Simulation summary

HSE06 gives YCrO3 (space group Pnma) a largest sphere-integrated Cr moment magnitude of 2.41 μ_B. When it is measured, the ordered moment is 2.45 μB (for Cr, at 12 K, by neutron diffraction, on a powder).